First-principles data

CsIn(TeO3)BrCl in P21/c; HSE06; cell volume per atom 27 A^3/atom
As4Se5 in P2_1/m, no. 11, at 6 GPa; r²SCAN+D3(BJ); theoretical band gap Eg 0.8 eV
UOIBr in Pc, no. 7; r²SCAN+rVV10; effective mass of holes within the layers 12 m_0; density of states effective mass of holes 8.6 m_0; 300 K effective density of valence-band states NV 6.4e+20 cm⁻³; spacing between the uppermost valence band and the next one of like spin 0.00 eV; depth of the opposite-spin valence-band top below the VBM 0.41 eV
Ge2S3H2 in R-3, no. 148, at 3 GPa; HSE06+D3; theoretical band gap Eg 3.2 eV
L21 Co2TiGa; r²SCANh; heat of formation -0.5 eV per atom [measured: formation enthalpy -217 kJ/mol (at 298 K, by direct synthesis calorimetry)]
Pd-Cu-Au compound Pd5Cu6Au in Immm, no. 71; r²SCAN; density of electronic states at εF 0.26 per eV per atom
Mn-Au compound MnAu7 in I4/mmm, no. 139; r²SCAN; m(Mn) 4.35 μ_B
potassium copper titanium telluride (K2Cu2TiTe4) in C222, no. 21; r²SCAN+rVV10 shifted to the HSE06 gap; static index of refraction (electronic only) 2.74; high-frequency dielectric constant ε∞ 7.50; 589 nm refractive index 3.61; static electronic birefringence 0.097; birefringence Δn at 589 nm 0.170; direct optical absorption onset E_onset at 1 μm⁻¹ 1.87 eV
calcium indium selenide (CaIn2Se4) in I422, no. 97; r²SCAN+rVV10; elastic shear modulus 15.5 GPa; tensile modulus 40.7 GPa; Poisson ratio 0.31; density 5.09 g/cm^3; bulk modulus 35.0 GPa; universal elastic anisotropy index 2.8
Ti3Co2IrRh3Al3 in Imm2, no. 44; r²SCAN; density 8.671 g/cm^3; average nearest-neighbor distance 2.562 angstrom; cell parameter a 4.084 angstrom; unit-cell parameter b 12.25 angstrom; lattice parameter c 6.457 angstrom; average distance d_avg from Ir to the 12 nearest atoms 2.725 angstrom
niobium tungsten oxide (Nb12WO33) in C2, no. 5, p-type transport; HSE06 with spin–orbit coupling (remark: The holes are so heavy that they may hop rather than move in bands, which the calculation assumes); thermopower at 600 K for a doping level of 1e+18 cm⁻³ 772 μV/K; thermopower at 600 K for a doping level of 1e+19 cm⁻³ 574 μV/K; thermopower at 600 K for a doping level of 1e+20 cm⁻³ 376 μV/K; thermopower at 600 K for a doping level of 1e+21 cm⁻³ 186 μV/K
ZnInAsTe in R3m; ensemble Monte Carlo (on r²SCAN's valleys corrected by HSE06); percentage fall in electron velocity from its maximum on doubling the field 28 %; peak electron drift velocity 2.04 10⁷ cm/s; field required for 90% of maximum electron velocity 4.4 kV/cm; Monte Carlo electron mobility along the field 5500 cm²/Vs; threshold field Eth for peak electron velocity 6.3 kV/cm; mean electron velocity over the first 50 nm of travel (E = 100 kV/cm) 5.61 10⁷ cm/s
Ta-Ga compound Ta6Ga5 in P6_3/mmc, no. 194; r²SCAN; elastic shear modulus 93 GPa; tensile modulus 237 GPa
potassium vanadium oxide (KVO3) in P2_1/m, no. 11; r²SCAN; effective electron mass in the b direction 2.7 m_0
CsYP2O7 in P2_1/c, no. 14; r²SCAN; EFG Vzz (Cs) -6.53 ×10²¹ V/m²; asymmetry parameter of the electric field gradient at Cs 0.41; unsigned quadrupole coupling constant (QCC) of Cs 0.542 MHz; highest zero-field quadrupole resonance frequency of the Cs nuclei 0.114 MHz; EFG Vzz (Y) 3.04 ×10²¹ V/m²; asymmetry parameter of the electric field gradient at Y 0.49
Tl10Hg3Cl16 in I4/m; r²SCAN+rVV10; average Bader volume per Tl atom 28.8 Å3; average Bader volume per Hg atom 22.1 Å3; average Bader volume per Cl atom 28.9 Å3
chalcopyrite MgSiAs2, +1.5% shear, axes [100] and [001]; PBEsol; energy at which optical absorption first reaches 10 per micrometre 2.150 eV; optical reflectance for 589 nm light 40.56 %; 589 nm refractive index 4.479; k at 589 nm 0.348; 193 nm refractive index 1.265; k at 193 nm 2.529
Sr-Ag-Cd compound Sr2Ag5Cd5 in Cmmm, no. 65; r²SCAN; bulk resistivity at room temperature 13 μΩ cm
C4H7I2NS2 in Cc, no. 9; r²SCAN+rVV10; EFG Vzz (N) -7.19 ×10²¹ V/m²; asymmetry parameter of the electric field gradient at N 0.12; unsigned quadrupole coupling constant (QCC) of N 3.55 MHz; highest zero-field quadrupole resonance frequency of the N nuclei 2.77 MHz
copper aluminum tin sulfide (CuAlSnS4) in Imma, no. 74, n-type carriers; HSE06 with spin–orbit coupling; highest power factor normalised by the relaxation time at 300 K 6.0 ×10¹⁰ W/(m K² s); highest power factor normalised by the relaxation time at 600 K 15 ×10¹⁰ W/(m K² s); highest power factor normalised by the relaxation time at 900 K 28 ×10¹⁰ W/(m K² s)
purple plague (AuAl2) in Fm-3m, dilute Y solute; r²SCAN (remark: it replaces Al); solution energy at the solubility limit 1.80 eV; ΔV 17.1 Å³ per solute atom; strongest solute–vacancy binding energy among neighboring sites 0.78 eV
Sc-Ta-Fe compound ScTaFe2 in Fm-3m, no. 225; r²SCAN; size of the spin moment per iron atom with spin-orbit interaction included 1.08 μ_B
aluminum niobium oxide (AlNbO4) in P2/c, no. 13; WC (remark: doubtful: it includes the strain energy of another functional's geometry); heat of formation -3.1 eV per atom
Mn-Ni-Zn compound Mn2Ni3Zn in P4/mmm, no. 123; r²SCAN; interband part of Im ε(ω) at a photon energy of 0.5 eV 29; interband part of Im ε(ω) at a photon energy of 0.75 eV 20; interband part of Im ε(ω) at a photon energy of 1 eV 15; interband part of Im ε(ω) at a photon energy of 1.25 eV 14; interband part of Im ε(ω) at a photon energy of 1.5 eV 17; interband part of Im ε(ω) at a photon energy of 2 eV 14